CaGa4O7 (C2/c), electrons | r2SCAN+SOC | Seebeck coefficient S at T = 600 K and doping concentration 1e+18 cm⁻³ -457 μV K⁻¹ | Seebeck coefficient S at T = 600 K and doping concentration 1e+19 cm⁻³ -263 μV K⁻¹ | Seebeck coefficient S at T = 600 K and doping concentration 1e+20 cm⁻³ -99 μV K⁻¹
tetragonal MgTi₂Pd₉ (#123) | DFT-r2SCAN | elastic constant C11 225 GPa | elastic constant C12 149 GPa | elastic constant C13 145 GPa | elastic constant C33 219 GPa | elastic constant C44 99.4 GPa | elastic constant C66 105 GPa
trigonal CsGeSbI₆ (#149), at 3 gigapascals | PBE0 | theoretical minimum direct band gap 3.450 eV
fluorite thoria | DFT-HSE06 (remark: without LO-TO splitting) | maximum zone-center phonon frequency (no LO-TO splitting) 459 cm-1; vs experimental value: highest zone-centre phonon 466 cm⁻¹ (by Raman spectroscopy, on a single crystal)
tetragonal HfTi₂InB (#123) | DFT-r2SCAN | magnitude of the Ti spin magnetic moment with spin-orbit coupling 0.29 μB
(101)-oriented tetragonal YCuOSe surface (#129), terminated by Y over CuO, from the bulk band edges | DFT-r2SCAN | surface electron affinity 1.42 eV
hexagonal Sc₇Pd₃H₅ (#186) | DFT-r2SCAN | density ρ 4.77 g/cm^3 | cohesive energy 4.09 eV atom⁻¹ | D(E_F) 0.564 per eV per atom
hexagonal Sc₄CuC₂Bi (#187) | DFT-r2SCAN | unscreened intraband plasma energy 3.99 eV | minimum Drude plasma frequency over polarization directions 0.88 eV | lowest plasmon energy ħω_pl 13.17 eV | solar absorptance α_s (opaque) 49 % | daylight transmittance of a 10 nm film 28 % | hyperbolic window width 0.01 eV
tetragonal La₂Pd₄SnGe₃ (#115) | DFT-r2SCAN | V/N 20.3 Å³/atom
tetragonal Ra₂LaAmO₆ (#87) | DFT-r2SCAN | net magnetic moment μ 0.00 μ_B/atom
monoclinic CsAgHfTe₂Se (#11) | r2SCAN+rVV10 | enthalpy of formation -1.08 eV atom⁻¹
tetragonal NaLi₂CuBr₄ (#121), Mg incorporated on the Li sublattice (Mg_Li) | DD-RSH-CAM (remark: further charges may be stable) | transition level ε(+1/-1) measured from the VBM 5.37 eV | transition level ε(+1/-1) measured down from the CBM 1.29 eV
cubic LaAlO₃(100)/BiOF(001) interface | r2SCAN+rVV10 | interfacial work of separation 1.80 J m-2 | minimum distance across the interface d_min 1.83 angstrom | interfacial dipole energy 0.502 eV
cubic Ta₃Co₃C (#227) | r2SCAN+SOC | m_orb(Ta) for M ∥ a 0.004 μB
(001)-oriented monoclinic Sc₄FeBi surface (#15), 10.3 Å thick layer | DFT-PBEsol | density of electronic states g(E) within roughly 0.2 eV on either side of the Fermi level 1.005 states/eV per atom
orthorhombic ZrNb₃ (#71) | DFT-r2SCAN | G 31 GPa | modulus of elasticity 86 GPa; vs experimental value: Nb0.75Zr0.25 (alloy, Im-3m): Young's modulus 84.8 GPa (polycrystal, 300 K, 0.25 mm wire)
triclinic Rb₂Ti₄H₃F₂₁ (#2) | r2SCAN shifted to the HSE06 gap | index of refraction at 589 nm for light polarized 46° from the c-axis 1.49 | real part of the refractive index at 589 nm with the electric field 20° off the a axis 1.49 | RI at 589 nm (vibration direction 20° from b) 1.50
hexagonal ScHf₂Ti₃ (#189) | DFT-r2SCAN | electric field gradient V_zz at Sc 2.10 ×10²¹ V/m² | EFG asymmetry (Sc) 0.03 | Sc quadrupolar coupling constant C_Q (absolute value) 11.1 MHz | Sc NQR frequency ν_NQR (highest line) 2.39 MHz | electric field gradient V_zz at Hf 6.31 ×10²¹ V/m² | EFG asymmetry (Hf) 0.05
CrB₄(001)/Ag₂ZnSiO₄(010) interface | r2SCAN+rVV10 (remark: this method failed a lab check: work of separation) | interfacial work of separation 2.40 J m-2
baddeleyite-type hafnia, La incorporated on the Hf sublattice complexed with La incorporated on the Hf sublattice (La_Hf–La_Hf) | DFT-HSE06 (remark: the host may rearrange around La_Hf–La_Hf(0)) | transition level ε(0/-2) measured from the VBM 1.19 eV | transition level ε(0/-2) measured down from the CBM 4.50 eV
AgFeS2 (I-42d) | DFT-r2SCAN | percent change in lattice parameter a per 1% change in volume 0.27 | Δc/c_0 in percent at a ΔV/V_0 of 1% 0.46
trigonal ZrV₂Se₄Te₂ (#156), non-spin-polarized | mBEEF | density of electronic states g(E) within roughly 0.4 eV on either side of the Fermi level 0.689 states/eV per atom
tetragonal K₂MgSnTe₄ (#121), temperature: 300 K | r2SCAN+rVV10 | lattice contribution to the thermal conductivity along a within one grain of size 100 nm 0.65 W/(m K) | lattice thermal conductivity κ_L of an individual 100 nm crystallite along the b axis 0.65 W/(m K) | single-grain lattice thermal conductivity κ_l (c axis, 100 nm grain) 1.5 W/(m K)
orthorhombic Sr₃Hf₂O₇ (#68) | DFT-r2SCAN (remark: has imaginary modes) | electronic dielectric constant 3.89 | refraction index 1.97 | birefringence 0.017 | reflectance in the transparent region below the gap 0.107 | optical polarizability 20.5 Å³ per formula unit | highest infrared-active longitudinal optical mode frequency 734 cm-1
KPb2MoF8 (P2/m) | r2SCAN+U | electron effective mass m_e* at 16° from a 0.65 mₑ | electron effective mass at 16° from c* 0.95 mₑ | m_e* along b 1.8 mₑ
tetragonal BaAu₂F₈ (#97) | DFT-r2SCAN | bulk/shear modulus ratio 2.81 | longitudinal wave velocity 2.66 km s⁻¹ | v_t 1.31 km s⁻¹ | average sound velocity 1.47 km s⁻¹ | Debye temperature θ_D 165 K | amorphous limit of the lattice thermal conductivity 0.42 W/(m K)
orthorhombic potassium sulphamate (#57) | DFT-r2SCAN | root mean square displacement (RMSD) of K along the crystallographic a axis at 298 K 0.149 angstrom | square root of the b-axis mean-square displacement of K at 298 K 0.149 angstrom | square root of the c-axis mean-square displacement (MSD) of K at 298 K 0.145 angstrom | root mean square displacement (RMSD) of N along the crystallographic a axis at 298 K 0.160 angstrom | square root of the b-axis mean-square displacement of N at 298 K 0.126 angstrom | square root of the c-axis mean-square displacement (MSD) of N at 298 K 0.151 angstrom
trigonal Cs₃Ag₂NiCl₉ (#164) | r2SCAN+U+rVV10 | nearest-neighbour Ni–Cl distance 2.41 angstrom | nearest-neighbour Ag–Cl distance 2.54 angstrom | nearest-neighbour Cs–Cl distance 3.55 angstrom
orthorhombic Mg₃MoN₄ (#31) | DFT-HSE06 | theoretical direct band gap 4.33 eV
ilmenite-type ZnGeO3 (R-3), O vacancy | DFT-HSE06 (remark: further charges may be stable) | transition level ε(+2/0) measured from the VBM 3.15 eV | transition level ε(+2/0) measured down from the CBM 1.27 eV
tetragonal Nb₃Au₂ (#139) | SOGGA | density of electronic states g(E) within roughly 0.2 eV on either side of the Fermi level 0.677 states/eV per atom
orthorhombic HfZr₂Co₃Zn₃In₃ (#44), +1.5% equibiaxial strain in (001) | DFT-r2SCAN | lowest zone-center optical phonon frequency (negative if imaginary) 41.27 cm-1